{"formula": "bromellite (BeO)", "case": "at 3 GPa", "xc": "DFT (PBEsol)", "C13 [GPa]": 97.44, "C33 [GPa]": 491.6, "C44 [GPa]": 138.8, "Poisson's ratio (Hill)": 0.221, "polycrystalline P-wave velocity [km s⁻¹]": 11.96, "isotropic aggregate V_S [km s⁻¹]": 7.157, "lab value": "BeO (P63mc) at ambient pressure: C13 82 GPa (from X-ray data), Poisson's ratio 0.26 (ceramic, 99.5% BeO), longitudinal speed of sound 11.5 km/s (ceramic, Thermalox grade, sample density 2.84 g/cm3), transverse speed of sound 7.3 km/s; BeO (bromellite, P63mc) at ambient pressure: C33 494 GPa, C44 153 GPa"}
{"formula": "ordered Mg₀.₅Zn₀.₅O", "sg": "P4/mmm", "case": "+2.4% (001) biaxial strain", "xc": "DFT (PBEsol)", "C13 [GPa]": 120.2, "C33 [GPa]": 314.5, "C44 [GPa]": 112.1, "E_strained − E_unstrained [meV/atom]": 8.067, "average in-plane normal stress (+ tensile, − compressive) [GPa]": 6.016, "Poisson's ratio (Hill)": 0.260}
{"formula": "CaMg₂P₂", "sg": "P3̄m1", "xc": "DFT (PBEsol)", "C13 [GPa]": 30.51, "C33 [GPa]": 99.12, "C44 [GPa]": 48.78, "Poisson's ratio (Hill)": 0.209, "polycrystalline P-wave velocity [km s⁻¹]": 7.072, "isotropic aggregate V_S [km s⁻¹]": 4.289}
{"formula": "TaVC₂", "sg": "P6̄m2", "xc": "r2SCAN meta-GGA", "C13 [GPa]": 142.2, "C33 [GPa]": 739.0, "C44 [GPa]": 53.40, "direction-averaged ω_p [eV]": 4.788, "Drude plasma frequency for light polarized in the basal plane [eV]": 5.350, "c-axis Drude plasma frequency [eV]": 3.397}
{"formula": "ordered AlSb₀.₅P₀.₅", "sg": "R3̄m", "xc": "DFT (PBEsol)", "C13 [GPa]": 59.05, "C33 [GPa]": 135.4, "C44 [GPa]": 40.33, "Poisson's ratio (Hill)": 0.357, "polycrystalline P-wave velocity [km s⁻¹]": 5.169, "isotropic aggregate V_S [km s⁻¹]": 2.441}
{"formula": "gamma-TiCu", "sg": "P4/nmm", "xc": "DFT (PBEsol)", "C13 [GPa]": 118.0, "C33 [GPa]": 208.5, "C44 [GPa]": 95.51, "Poisson's ratio (Hill)": 0.297, "polycrystalline P-wave velocity [km s⁻¹]": 5.949, "isotropic aggregate V_S [km s⁻¹]": 3.195, "lab value": "TiCu (amorphous): Poisson's ratio 0.36 (293 K)"}
{"formula": "YAlN₂", "sg": "P3m1", "case": "-1% (0001) biaxial strain", "xc": "DFT (PBEsol)", "C13 [GPa]": 114.7, "C33 [GPa]": 225.7, "C44 [GPa]": 27.38, "E_strained − E_unstrained [meV/atom]": 1.560, "average in-plane normal stress (+ tensile, − compressive) [GPa]": -1.758, "Poisson's ratio (Hill)": 0.369}
{"formula": "AlB2-type LuB₂", "xc": "DFT-LDA", "C13 [GPa]": 91.16, "C33 [GPa]": 383.7, "C44 [GPa]": 199.9, "Poisson's ratio (Hill)": 0.134, "polycrystalline P-wave velocity [km s⁻¹]": 6.684, "isotropic aggregate V_S [km s⁻¹]": 4.344}
{"formula": "BaCO3", "sg": "R3m", "xc": "DFT (PBEsol)", "C13 [GPa]": 35.55, "C33 [GPa]": 38.70, "C44 [GPa]": 20.02, "Poisson's ratio (Hill)": 0.286, "polycrystalline P-wave velocity [km s⁻¹]": 4.241, "isotropic aggregate V_S [km s⁻¹]": 2.321}
{"formula": "tetragonal HfH₂", "xc": "DFT (PBEsol)", "C13 [GPa]": 127.0, "C33 [GPa]": 184.0, "C44 [GPa]": 43.44, "Poisson's ratio (Hill)": 0.393, "polycrystalline P-wave velocity [km s⁻¹]": 4.170, "isotropic aggregate V_S [km s⁻¹]": 1.748}
{"formula": "CsBi", "sg": "P4/mmm", "xc": "r2SCAN meta-GGA", "C13 [GPa]": 10.77, "C33 [GPa]": 61.76, "C44 [GPa]": 18.97, "Poisson's ratio (Hill)": 0.172, "polycrystalline P-wave velocity [km s⁻¹]": 2.603, "isotropic aggregate V_S [km s⁻¹]": 1.638}
{"formula": "defect chalcopyrite HgGa₂S₄", "xc": "DFT (PBEsol)", "C13 [GPa]": 34.28, "C33 [GPa]": 60.83, "C44 [GPa]": 33.23, "Poisson's ratio (Hill)": 0.266, "polycrystalline P-wave velocity [km s⁻¹]": 3.786, "isotropic aggregate V_S [km s⁻¹]": 2.139}
{"formula": "AlN", "case": "+2% (0001) biaxial strain", "xc": "DFT (PBEsol)", "C13 [GPa]": 100.3, "C33 [GPa]": 295.9, "C44 [GPa]": 118.9, "E_strained − E_unstrained [meV/atom]": 11.14, "average in-plane normal stress (+ tensile, − compressive) [GPa]": 8.333, "Poisson's ratio (Hill)": 0.232, "lab value": "unstrained AlN (P63mc): C13 100 GPa, C33 388.5 GPa (single crystal, 300 K), C44 118 GPa, Poisson's ratio 0.25 (ceramic, hot-pressed)"}
{"formula": "AlNbC₂", "sg": "R3̄m", "xc": "DFT (PBEsol)", "C13 [GPa]": 132.4, "C33 [GPa]": 444.6, "C44 [GPa]": 92.64, "direction-averaged ω_p [eV]": 4.878, "Drude plasma frequency for light polarized in the basal plane [eV]": 5.022, "c-axis Drude plasma frequency [eV]": 4.575}
{"formula": "RuCuAl₂", "sg": "P4/mmm", "xc": "DFT (PBEsol)", "C13 [GPa]": 125.0, "C33 [GPa]": 251.4, "C44 [GPa]": 108.5, "Poisson's ratio (Hill)": 0.274, "polycrystalline P-wave velocity [km s⁻¹]": 6.485, "isotropic aggregate V_S [km s⁻¹]": 3.618}
{"formula": "ordered Sc₀.₅In₀.₅N", "sg": "R3̄m", "xc": "DFT (PBEsol)", "C13 [GPa]": 100.2, "C33 [GPa]": 376.4, "C44 [GPa]": 103.4, "Poisson's ratio (Hill)": 0.244, "polycrystalline P-wave velocity [km s⁻¹]": 7.369, "isotropic aggregate V_S [km s⁻¹]": 4.288}
{"formula": "ordered Mg₀.₅Hg₀.₅S", "sg": "P4̄m2", "xc": "DFT (PBEsol)", "C13 [GPa]": 51.65, "C33 [GPa]": 64.81, "C44 [GPa]": 24.03, "Poisson's ratio (Hill)": 0.371, "polycrystalline P-wave velocity [km s⁻¹]": 3.998, "isotropic aggregate V_S [km s⁻¹]": 1.809}
{"formula": "δ′-NbN", "sg": "P63/mmc", "xc": "DFT (PBEsol)", "C13 [GPa]": 179.7, "C33 [GPa]": 667.9, "C44 [GPa]": 212.1, "direction-averaged ω_p [eV]": 3.479, "Drude plasma frequency for light polarized in the basal plane [eV]": 3.246, "c-axis Drude plasma frequency [eV]": 3.902, "lab value": "NbN (Fm-3m): plasma energy 8.89 eV (film, Drude-Lorentz fit to a published dielectric function), plasma energy 10.6 eV (film, ellipsometry)"}
{"formula": "WIr₂Ti", "sg": "P4/mmm", "xc": "DFT (PBEsol)", "C13 [GPa]": 213.3, "C33 [GPa]": 456.8, "C44 [GPa]": 131.7, "direction-averaged ω_p [eV]": 6.546, "Drude plasma frequency for light polarized in the basal plane [eV]": 6.721, "c-axis Drude plasma frequency [eV]": 6.182}
{"formula": "TiAlN2", "sg": "P-4m2", "xc": "DFT (PBEsol)", "C13 [GPa]": 155.1, "C33 [GPa]": 288.2, "C44 [GPa]": 98.29, "Poisson's ratio (Hill)": 0.316, "polycrystalline P-wave velocity [km s⁻¹]": 9.059, "isotropic aggregate V_S [km s⁻¹]": 4.695}
{"formula": "HgPbSe₂", "sg": "P4/mmm", "xc": "DFT (PBEsol)", "C13 [GPa]": 31.19, "C33 [GPa]": 117.1, "C44 [GPa]": 13.71, "Poisson's ratio (Hill)": 0.336, "polycrystalline P-wave velocity [km s⁻¹]": 3.091, "isotropic aggregate V_S [km s⁻¹]": 1.538}
{"formula": "wurtzite ZnO", "sg": "P63mc", "xc": "DFT (PBEsol)", "C13 [GPa]": 111.9, "C33 [GPa]": 216.3, "C44 [GPa]": 35.29, "Poisson's ratio (Hill)": 0.377, "polycrystalline P-wave velocity [km s⁻¹]": 5.903, "isotropic aggregate V_S [km s⁻¹]": 2.624, "lab value": "C13 104.2 GPa (wurtzite), C33 211 GPa, C44 42.47 GPa (hexagonal, single crystal, 298 K), Poisson's ratio 0.357 (zincite, polycrystal, 298 K, 99% dense, ultrasonic interferometry), longitudinal speed of sound 6350 m/s, transverse speed of sound 3 km/s"}
{"formula": "RhCuAl₂", "sg": "P4/mmm", "xc": "DFT (PBEsol)", "C13 [GPa]": 143.5, "C33 [GPa]": 205.3, "C44 [GPa]": 111.1, "direction-averaged ω_p [eV]": 6.015, "Drude plasma frequency for light polarized in the basal plane [eV]": 5.456, "c-axis Drude plasma frequency [eV]": 7.001}
{"formula": "NbMoCN", "sg": "P3m1", "xc": "r2SCAN meta-GGA", "C13 [GPa]": 187.4, "C33 [GPa]": 772.6, "C44 [GPa]": 256.4, "direction-averaged ω_p [eV]": 3.454, "Drude plasma frequency for light polarized in the basal plane [eV]": 3.592, "c-axis Drude plasma frequency [eV]": 3.159}